According to r2SCAN+SOC, Sc4Au2ZnAl intermetallic (space group R-3m) (remark: doubtful: it includes the strain energy of another functional's geometry) has a formation energy of -0.67 eV per atom.
At the r2SCAN+rVV10 level, K3Er3SnS8 (space group R-3m) shows a formation energy of -1.85 eV per atom.
At the PBEsol level, Cr3Co4Sn2 (space group P-3m1) (remark: not the ground state) shows a formation energy of 0.14 eV per atom.
Experiment gives Sb2S3 (Pnma) a formation enthalpy of -129.7 kJ/mol (powder, 298 K, direct synthesis calorimetry). According to r2SCAN, Sb2S3 (space group Fdd2) (remark: doubtful: it relaxed to a cell whose proportions differ from the given one's by over 8%) has a formation energy of -0.19 eV per atom.